DFT results

Calculations on ordered Ga<sub>0.75</sub>Al<sub>0.25</sub>N [P-43m, No. 215] ((001) in-plane biaxial strain of +1%) with PBEsol yield an ε<sub>s</sub> of 10.0.

With r2SCAN+rVV10, we obtain for LuLiTe<sub>2</sub> [P3m1, No. 156] an ε<sub>s</sub> of 12.1.

Calculations on 2H-AlCuO<sub>2</sub> ((0001) in-plane biaxial strain of +1.2%) with r²SCAN yield an ε<sub>s</sub> of 9.1. Experiment gives unstrained AlCuO2 (R-3m) a static permittivity of 9.3 (single crystal, in the basal plane, infrared reflectance and fringe fit).

With r²SCAN, we obtain for AlNb<sub>2</sub>O<sub>14</sub>P<sub>3</sub> [P1, No. 1] an ε<sub>s</sub> of 5.6.

With r²SCAN, we obtain for TiO<sub>2</sub>(B) [C2/m, No. 12] an ε<sub>s</sub> of 30.0. As measured, TiO2 (phase not stated) has a static permittivity of 90 (ceramic, typical value, at 60 Hz).

Calculations on Bi<sub>2</sub>O<sub>5</sub>Te [Aem2, No. 39] with r2SCAN+D4 yield an ε<sub>s</sub> of 30.8. In experiments on Bi2O5Te (Aem2), the static permittivity is 36 (single crystal, along c, 295 K, AC dielectric measurement).

Calculations on SnK<sub>4</sub>S<sub>4</sub> [P-43m, No. 215] with PBEsol yield an ε<sub>s</sub> of 9.1.

With PBEsol, we obtain for BeSO<sub>4</sub> [I-4, No. 82] an ε<sub>s</sub> of 4.4.

With PBE, we obtain for rock-salt SrO [Fm-3m] an ε<sub>s</sub> of 20.3. When SrO (Fm-3m) is measured, the static permittivity is 13.3 (273 K, dielectric measurement at 2 MHz).

With r²SCAN, we obtain for NaAsF<sub>6</sub> [Cm, No. 8] an ε<sub>s</sub> of 3.4.

With r²SCAN, we obtain for Lu<sub>5</sub>B<sub>3</sub>O<sub>18</sub>C<sub>3</sub> [P3, No. 143] an ε<sub>s</sub> of 8.7.

Calculations on Y2TaNbO8 [C2] with r2SCAN+D3(BJ)-ATM yield an ε<sub>s</sub> of 18.9.

With r2SCAN+rVV10, we obtain for ZrSn2S6 [C2/m] an ε<sub>s</sub> of 23.6.

With r²SCAN, we obtain for WVKO<sub>6</sub> [P4<sub>1</sub>, No. 76] an ε<sub>s</sub> of 44.9.

Calculations on HfCaSr<sub>3</sub>O<sub>6</sub> [R-3c, No. 167] with r²SCAN yield an ε<sub>s</sub> of 17.3.

Calculations on In(SH)S [R3m] with r²SCAN yield an ε<sub>s</sub> of 9.8.

Calculations on thenardite (Na<sub>2</sub>SO<sub>4</sub>) with r2SCAN+rVV10 yield an ε<sub>s</sub> of 5.1. Experiment gives it a static permittivity of 7.9 (298 K).

Calculations on Sr<sub>2</sub>H<sub>3</sub>Br [P-3m1, No. 164] with r²SCAN yield an ε<sub>s</sub> of 10.6.

With PBE+D3(BJ), we obtain for Zr2N2ClBr [Pmm2] (-0.8% biaxial strain in the (001) plane) an ε<sub>s</sub> of 16.3.

Calculations on Be<sub>4</sub>Na<sub>2</sub>O<sub>5</sub> [Cm, No. 8] with r²SCAN yield an ε<sub>s</sub> of 7.6.

With PBEsol, we obtain for lithium nitrate (LiNO3) [R-3c, No. 167] (uniaxially strained by +0.75% along [11-20]) an ε<sub>s</sub> of 7.1.

With PBEsol, we obtain for ordered In<sub>0.5</sub>Al<sub>0.5</sub>N [P3m1, No. 156] (at 5 GPa) (remark: doubtful) an ε<sub>s</sub> of 10.5.

Calculations on NaH [Fm-3m] (+1.2% uniaxial strain along [001]) with PBEsol yield an ε<sub>s</sub> of 9.6.

Calculations on orthorhombic TiBaO<sub>3</sub> ((100) in-plane biaxial strain of +2%) with PBEsol yield an ε<sub>s</sub> of 48.1. Experiment gives unstrained TiBaO3 (orthorhombic, Amm2) a static permittivity of 800 (213 to 268 K, approximate, below 1e8 Hz).

With r²SCAN, we obtain for PbBi2S4 [R-3m] an ε<sub>s</sub> of 70.3.

With PBE, we obtain for ordered Ge<sub>0.5</sub>Si<sub>0.5</sub>O<sub>2</sub> [Cmmm, No. 65] (shear strain of +1.5% between the [010] and [100] directions) an ε<sub>s</sub> of 13.4.

Calculations on Bi<sub>2</sub>SiO<sub>5</sub> [Cmc2<sub>1</sub>, No. 36] with r²SCAN yield an ε<sub>s</sub> of 34.6. As measured, it has a static permittivity of 30 (orthorhombic).

Calculations on chalcopyrite AlCuS<sub>2</sub> [I-42d, No. 122] with PBEsol yield an ε<sub>s</sub> of 8.8. As measured, AlCuS2 (I-42d) has a static permittivity of 7.

Calculations on As2PN5 [Cm] with PBEsol yield an ε<sub>s</sub> of 13.1.

With r²SCAN, we obtain for Li2ZrN2 [P-3m1] an ε<sub>s</sub> of 36.1.

Calculations on SrCaNF [R3m] with r²SCAN yield an ε<sub>s</sub> of 18.7.

Calculations on TiNdO<sub>2</sub>N [P2<sub>1</sub>2<sub>1</sub>2<sub>1</sub>, No. 19] with r²SCAN yield an ε<sub>s</sub> of 49.3.